Simulation summary

Task: estimate the r2SCAN+U result for FeTi2TaO8 in Cmmm.
Answer: shear modulus 113 GPa and Young's modulus 291 GPa

Task: estimate the DFT (r2SCAN) result for Ni2AsTe in #187.
Answer: colour CIELAB (L*) 84, colour CIELAB (a*) -4, colour CIELAB (b*) 17 and colour CIELAB (C*) 17

Task: estimate the r2SCAN+U result for NiDyO3 in #62 (remark: 4f moments left out).
Answer: log moment slope with log volume 1.20 and hydrostatic bulk modulus 190 GPa

Task: estimate the hybrid DFT (HSE06) result for WMo3Se2S6 in P-6m2.
Answer: calculated least direct gap 1.06 eV, calculated band gap with spin-orbit coupling 0.77 eV and calculated least direct gap with spin-orbit coupling 0.77 eV

Task: estimate the hybrid DFT (HSE06) result for K2SnAs2S6 in P-3.
Answer: calculated band gap 1.93 eV
In the lab, it shows an optical gap of 1.89 eV (at an unstated temperature, by diffuse reflectance, on a powder).

Task: estimate the DFT (r2SCAN) result for In2Au2La(1 0 0) in #139 (film 4.4 angstroms in thickness).
Answer: mean distance to the nearest neighbour 2.873 Å, distance between the film's outermost nuclei 2.932 Å and shortest distance between two atoms 2.817 Å

Task: estimate the r2SCAN+rVV10 result for AuBa2S3 in #71.
Answer: unscreened plasma energy of free electrons 2.93 eV, least unscreened plasma energy over polarisations 0.28 eV, lowest plasmon 1.94 eV, interband onset 1.77 eV, width of clear window above plasmon 0.00 eV and sunlight absorbed by an opaque piece 69 %

Q: What does DFT-PBEsol give for In2O3 in R-3 (+1.5% shear strain between [11-20] and [1-100]) (remark: doubtful)?
A: The static dielectric constant is 12.1.

Task: estimate the hybrid DFT (HSE06) result for ZrSi2O6 in #15.
Answer: calculated least direct gap 6.96 eV, density 3.49 g/cm³ and energy above competing phases 48 meV/atom

Q: What does DFT (r2SCAN) give for phosphorus dissolved at low concentration in C40 niobium digermanide (remark: it replaces Ge)?
A: The heat of solution at saturation is 0.93 eV and the change of volume is -2.9 Å³ per solute atom.

Task: estimate the GW (G₀W₀@r2SCAN) result for V2CrAlO6 in #146.
Answer: distance between the two spins' valence tops 1.52 eV, distance between the two spins' conduction bottoms 1.34 eV, quasiparticle weight at valence top 0.63 and quasiparticle weight at conduction bottom 0.64

Q: What does r2SCAN+rVV10 give for amorphous (Nb2O5)0.361(BaO)0.367(SiO2)0.272 (remark: a learned potential made the glass)?
A: The density is 4.42 g/cm³.

Task: estimate the phonons alone in PBEsol, with the spins held in order, at 300 K result for Mn2BaGe2 in #139.
Answer: phonon-limited mean free path of electrons at 300 K 5.5 nm and phonon-limited resistivity at 300 K 79.02 μΩ cm

Task: estimate the DFT (r2SCAN) result for Na substituting for Li in LiO8 in P-1 (1 in 4).
Answer: density of states within about 0.4 eV of the Fermi level 0.297 states/eV per atom

Task: estimate the DFT (r2SCAN) result for GaMnCuS4 in #91.
Answer: electron density of states mass 4.3 m_e, effective density of conduction states at 300 K 2.3e+20 per cm³, distance to the next conduction band of its spin 0.00 eV, hole mass 0.84 m_e, hole density of states mass 1.9 m_e and effective density of valence states at 300 K 6.6e+19 per cm³

Q: What does r2SCAN+rVV10 give for In2BaSb4 in #62?
A: The band centre from the valence band top (filled shells, Sb 5s) is -9.09 eV, the electrons per atom (filled shells, Sb 5p) is 3.6 and the band centre from the valence band top (filled shells, Sb 5p) is -2.54 eV.